First-principles data

TiCoPtGa (space group #216) by DFT-r2SCAN => average cobalt spin moment with its induced spin polarisation included 1.99 μ_B
CaHg2CdF8 (space group #119) by DFT-r2SCAN => hull distance 2 meV per atom, atomisation energy per atom 3.42 eV/atom, D_calc 7.10 g cm⁻³, formation energy E_f calculated with spin–orbit coupling (SOC) -2.478 eV/atom
Sr3AuN (space group #221) by r2SCAN+rVV10 => DOS(EF) (with SOC) 0.47 per eV per atom
hafnium ditelluride (space group #166) by r2SCAN+D4 => D_calc 7.40 g cm⁻³, E_compound − E_competing phases 9 meV per atom, density of states at the Fermi level 0.12 per eV per atom
magnesium cyanamide (110) (space group #122), 9.5 Å film by vdW-DF2 (remark: doubtful: the cells may differ in a second way, such as a distortion that only some of them made, so their differences needn't come from the stated change) => surface electron affinity (EA) 2.5 eV
Cu2ZnCdV2O8 (space group #12) by DFT-HSE06 (remark: doubtful: it includes the strain energy of another functional's geometry) => E_mix (ref. CuCdVO4 and CuZnVO4, both Cmcm) 1.527 meV per atom
YSc2Sb (space group #63) by r2SCAN+rVV10 => ρλ along the worst axis 92.0 ×10⁻¹⁶ Ω m²
CsK2Cd2Cl7 (space group #139) by r2SCAN+rVV10 shifted to the HSE06 gap => direct-transition absorption onset at α = 1 × 10⁴ cm⁻¹ 4.43 eV, calculated offset of the absorption onset above the band gap 0.50 eV, direct-transition absorption onset at α = 10 × 10⁴ cm⁻¹ 5.98 eV, 589 nm absorption coefficient due to k-conserving transitions 0.00 per μm, photovoltaic efficiency limit of a 0.5 μm film from direct optical transitions 0.0 %
Bi2(SeO3)2(SeO4) (space group #15), chlorine-for-oxygen substitution, site 8f at 0.21 0.4 0.02, in equilibrium with the phases into which the crystal would decompose by r2SCAN with HSE06 band edges => formation energy at the VBM for charge state +1 0.24 eV, formation energy at the VBM for charge state 0 2.72 eV, formation energy at the VBM for charge state -1 5.91 eV
Ni7IrPt4 (space group P-3m1) by DFT-r2SCAN => Ni 3d contribution to N(EF) in states per eV per Ni atom 0.85, Ir 5d contribution to N(EF) in states per eV per Ir atom 0.55, Pt 5d contribution to N(EF) in states per eV per Pt atom 0.41
monoclinic CuMnO2 by revPBE => elastic tensor component C33 297 GPa, elastic tensor component C44 29.2 GPa, elastic tensor component C66 34.8 GPa
TlGaSSe (space group #186) by HSE06+D3(BJ) => me* 0.11 m_0
95Ta2O5–5Al2O3 glass (mol%) by r2SCAN+rVV10 (remark: a learned potential made the glass) => material density 7.29 g cm⁻³
Mg2CuGa (space group #11) by DFT-r2SCAN => formation energy from the elements -0.2 eV/atom
TiVC (space group P3m1) by DFT-r2SCAN => density of states at the Fermi level 0.62 per eV per atom
dicalcium silicate (space group #15) by DFT-r2SCAN => elastic shear modulus 49.2 GPa, modulus of elasticity in tension 122 GPa, Poisson's ratio ν 0.24, D_calc 3.03 g cm⁻³, bulk modulus under hydrostatic loading 71.0 GPa, universal anisotropy index (5G_V/GR + KV/KR − 6) 0.86; vs observed: Ca2SiO4 (P21/c): bulk modulus 103 GPa (powder); Ca2SiO4 (phase not stated): Young's modulus 140 GPa; Ca2SiO4 (β, P21/c): density 3.33 g/cm³